Computed values

Compound & Symmetry & Method & Bulk modulus K [GPa] & experimental value \\
\hline
HfOS & P2$_1$3 & DFT (r2SCAN) & 151 & - \\
Pr$_3$Si$_2$S$_8$I & C2/c & DFT (r2SCAN) & 52 & - \\
PdFeTeO$_6$ & P312 & r²SCAN+U & 141 & - \\
Ti2Rh2ZnGa & C2/m & MACE-MPA-0 (machine-learned potential) & 160 & - \\
ScMn$_3$Bi$_4$O$_{12}$ & C2 & DFT (r2SCAN) & 99 & - \\
VMgBiO$_5$ & P2$_1$/c & DFT (r2SCAN) & 79 & - \\
PdY & Pm-3m & MEAM (force field) & 107 & - \\
HgP$_2$ & P-3m1 & r²SCAN+rVV10 & 34 & - \\
Hf$_2$Sc$_3$Si$_4$ & P4$_1$2$_1$2 & DFT (r2SCAN) & 119 & - \\
PbCaSeO$_6$ & P312 & hybrid DFT (HSE06) & 103 & - \\
AlRh$_4$Nb & F-43m & DFT (PBEsol) & 236 & - \\
Mo$_5$VB$_4$ & P4/m & DFT (r2SCAN) & 311 & - \\
Re$_2$C & P6$_3$/mmc & DFT (r2SCAN) & 425 & bulk modulus = 375 GPa (single crystal, single-crystal XRD under compression) \\
Co2Fe3Sb(PO4)6 & P1 & r²SCAN+U & 143 & - \\
IrRuCoW & Pmmm & DFT (r2SCAN) & 302 & - \\
AlIr$_4$ & I4/m & DFT (r2SCAN) & 310 & - \\